Simulation summary

compound; symmetry; system; functional; V/N [Å3/atom]; experiment
rock-salt TaC; Fm-3m; -0.8% biaxial strain in the (110) plane; r2SCAN; 11; unstrained TaC (Fm-3m): volume = 11.04 Å³/atom (diffraction)
ordered BeSe0.5Te0.5; I-42d; (100) in-plane biaxial strain of +1.5%; OFR2; 20; -
NbCu; P4/nmm; -; r2SCAN; 15; -
PbHCl3; P-1; -; r2SCAN+rVV10; 26; -